Simulation summary

orthorhombic copper germanium selenide | HSE12s+SOC | volume 22.0 Å3/atom; vs experiment: Cu2GeSe3 (Cc): volume = 21.48 Å³/atom (293 K, diffraction)
BaCaGa4O8 (space group Imm2), neutral O vacancy, site 4c at 0.19 0 0.56, O-rich | r²SCAN | formation energy before geometry optimization 4.82 eV | change in net magnetisation 0.0 μ_B
cubic Ga<sub>3</sub>AlSb<sub>4</sub> (space group P-43m) | r²SCAN and r²SCAN+rVV10 (remark: signs depend on the cell's orientation) | bare electronic contribution to r<sub>41</sub> -4.96 pm/V
Ni2AsP (space group P21/c) | r²SCAN | elastic shear modulus 66 GPa | Young modulus 171 GPa
Fe4Pd15Cu (space group P4/mmm) | r²SCAN | plasma frequency 5.31 eV | root mean square (RMS) electron velocity on the Fermi surface 4.96 ×10⁵ m/s | ρ<sub>0λ</sub> product 11.8 ×10⁻¹⁶ Ω m² | ω<sub>p</sub>,min 5.18 eV | Drude plasma energy (maximum over directions) 5.37 eV | ρλ product along the best axis 10.8 ×10⁻¹⁶ Ω m²
19H-carborundum | r²SCAN (remark: signs depend on the cell's orientation) | bare electronic contribution to r<sub>51</sub> 0.52 pm/V | bare electronic contribution to r<sub>13</sub> 0.54 pm/V | bare electronic contribution to r<sub>22</sub> -0.12 pm/V
La3Ga3Al2SnO14 (space group P321), electrons | HSE06+SOC | Seebeck coefficient at 900 K and a carrier concentration of 1e+18 cm⁻³ -530 uV/K | Seebeck coefficient at 900 K and a carrier concentration of 1e+19 cm⁻³ -334 uV/K | Seebeck coefficient at 900 K and a carrier concentration of 1e+20 cm⁻³ -153 uV/K
monoclinic C<sub>8</sub>H<sub>10</sub>BrN<sub>3</sub>O<sub>2</sub> (space group Cc) | r²SCAN+rVV10 shifted to the HSE06 gap | threshold energy for direct absorption of 1 per micrometer 3.18 eV | calculated offset of the absorption onset above the band gap 0.05 eV | threshold energy for direct absorption of 10 per micrometer 3.52 eV | direct optical absorption coefficient α at λ = 589 nm 0.00 per μm | photovoltaic efficiency limit of a 0.5 μm film from direct optical transitions 2.8 %
tetragonal CoZn<sub>3</sub> (space group I4/mmm), (001) slab | r²SCAN | surface energy γ 1.53 J m⁻²
orthorhombic InSbSe<sub>3</sub> (space group Cmc2<sub>1</sub>) | HSE06+SOC | undoped electrical conductivity over relaxation time at room temperature 1.3e-05 ×10¹⁸ per Ω m s | undoped electrical conductivity over relaxation time at 600 K 0.012 ×10¹⁸ per Ω m s | undoped electrical conductivity over relaxation time at 900 K 0.16 ×10¹⁸ per Ω m s
hexagonal Ba<sub>5</sub>Mn<sub>3</sub>O<sub>12</sub>F (space group P6<sub>3</sub>/m) | r²SCAN+U | F 2p orbital occupancy per atom 5.8 | centre of gravity of the occupied F 2p states with respect to the top of the valence band -3.50 eV
2H-CuAlO2 (space group P63/mmc) | GGA-PBEsol | volume 10.0 Å3/atom; vs experiment: volume = 9.99 Å³/atom (diffraction)